Calculated properties

MS-B86bl gives InCuNi₂ (P4/mmm) a ΔEf of -0.05 eV/atom.
HSE06 predicts that V11Fe (Immm) (remark: doubtful: it includes the strain energy of another functional's geometry) has a ΔEf of 0.04 eV/atom.
r2SCAN+U gives SnCu₂O₄ (P1̄) a ΔEf of -1.13 eV/atom.
TM predicts that MgIn2ZrN4 (I-42m) has a ΔEf of -0.61 eV/atom.
BLYP predicts that klockmannite CuSe (P63/mmc) has a ΔEf of -0.18 eV/atom. In the lab, it shows a formation enthalpy of -41 kJ/mol (298 K, thermochemical tables).
r2SCAN+U gives Ti₂MgO₄ (I4₁/a) a ΔEf of -3.13 eV/atom.
r²SCAN gives Al₄Si₄AsP₃ (Cm) a ΔEf of -0.42 eV/atom.
PET-MAD-S 1.6 (machine-learned potential) predicts that Ti3MoIr2 (Cmmm) has a ΔEf of -0.82 eV/atom.
r²SCAN predicts that Ta₂CaF₁₁ (Ibam) has a ΔEf of -3.58 eV/atom.
r²SCAN gives ZnAgZrMg (F4̄3m) a ΔEf of -0.19 eV/atom.
r²SCAN gives BaBiBF₁₀ (Pnma) a ΔEf of -2.93 eV/atom.
MACE-MPA-0 (machine-learned potential) predicts that Fe₃V₂S₄ (Cm) has a ΔEf of -0.51 eV/atom.
r2SCAN+rVV10 gives Bi2GeSe5 (P21/c) a ΔEf of -0.38 eV/atom.
r²SCAN predicts that BeHf₄N₂ (Cmcm) has a ΔEf of -1.23 eV/atom.
r²SCAN gives CeKCsI₅Br (Cm) (2 + 2 superlattice) a ΔEf of -1.75 eV/atom.
PET-OMat-S+D3(BJ) (machine-learned potential) predicts that Mg₄HgS₅ (I4̄) has a ΔEf of -1.24 eV/atom.
RPA@r2SCAN gives RhMo (P4/mmm) a ΔEf of -0.18 eV/atom.
r²SCAN predicts that Ag₂Sr₃Ba (C2/m) has a ΔEf of -0.19 eV/atom.
r²SCAN gives BeWB (I4₁md) a ΔEf of -0.25 eV/atom.
r²SCAN predicts that Pt₈PSe₇ (R3m) has a ΔEf of -0.35 eV/atom.
r2SCAN+U+rVV10 gives WCs₂OCl₅ (I4mm) a ΔEf of -1.86 eV/atom.
PBEsol predicts that SnGaCu (F4̄3m) has a ΔEf of -0.05 eV/atom.
r²SCAN predicts that Cr₃Tl₂S₆ (C2/m) has a ΔEf of -0.85 eV/atom.
r²SCAN gives Ru₂TaSc (Pmma) a ΔEf of -0.66 eV/atom.